Formula, Space group, Case, Theory, Result, expt.
ZrTiO4, #119, -, HSE06 hybrid DFT, calculated min. direct gap 4.062 eV, "ZrTiO4 (alloy, Pbcn): band gap = 3.65 eV (diffuse reflectance at room temperature)"
SrCa3Po4, Pm-3m, "+1.5% biaxial strain in the (110) plane, other dimensions held", HSEsol, calculated min. direct gap 2.074 eV; 50th-percentile optical transition energy 4.936 eV, -
PbZrF6, Cmme, -, DFT-LDA, calculated min. direct gap 4.930 eV, -
NaAg2TlSe2, P-3m1, "(11-20) surface, 8.9 Å film", WC, calculated min. direct gap 0.756 eV, -
C34H44, P-1, at 1 GPa, HISS, calculated min. direct gap 2.296 eV; hole conductivity effective mass (directional harmonic mean) 5.863 m₀, -
YNaSn2S4, #10, -, r2SCAN meta-GGA, calculated min. direct gap 1.030 eV, -
GeTiO4, #65, -, HSE06 hybrid DFT, calculated min. direct gap 2.878 eV, -
RbCsZnO2, #107, -, N12, calculated min. direct gap 2.085 eV, -
RbK2CuSe2, #139, -, HSE06 hybrid DFT, calculated min. direct gap 2.613 eV; 50th-percentile optical transition energy 6.344 eV, -
ZnInGaSe4, #82, -, HSE06 hybrid DFT, calculated min. direct gap 1.969 eV, -
B2PAs, P-4m2, +0.75% biaxial strain in the (100) plane, DD-r2SCANH, calculated min. direct gap 2.035 eV, -
CuGa2AsS2, I-4m2, -, r2SCAN meta-GGA, calculated min. direct gap 0.396 eV, -